r2SCAN run on AlIn₂Pt₂ in P3̄m1, No. 164 finished: volume per atom = 18.5 Å³ per atom
HSE06 run on K3F2Br in Immm, +3% uniaxial strain along [100] finished: volume per atom = 26.3 Å³ per atom
r2SCAN+U run on MnFe3Sb2(PO4)6 in P1 finished: volume per atom = 13.1 Å³ per atom
SOGGA run on FePt3Cd2 in P4/mmm finished: volume per atom = 15.4 Å³ per atom
rev-vdW-DF2 run on Al₂InN₂Sb in P3m1, No. 156 finished: volume per atom = 17.7 Å³ per atom
r2SCAN run on PtPdLa₂ in P2₁/m, No. 11 finished: volume per atom = 25.4 Å³ per atom
LDA run on ZrAg₂Cl₆ in R3̄, No. 148, +2% (0001) biaxial strain finished: volume per atom = 22.9 Å³ per atom
r2SCAN run on GaFe₄ in I4/m, No. 87 finished: volume per atom = 12.2 Å³ per atom
r2SCAN run on Ca2Cu3 in Cmcm finished: volume per atom = 21.1 Å³ per atom
r2SCAN run on PuNaKF₆ in P3̄1c, No. 163 finished: volume per atom = 18.5 Å³ per atom
vdW-DF-C09 run on ordered Zr₀.₅Ti₀.₅Se₂ in P2/m, No. 10 finished: volume per atom = 22.9 Å³ per atom [measured: volume 23.13 Å³/atom (diffraction)]
r2SCAN run on Ni₃CoSi₈ in Pm3̄m, No. 221 finished: volume per atom = 12.8 Å³ per atom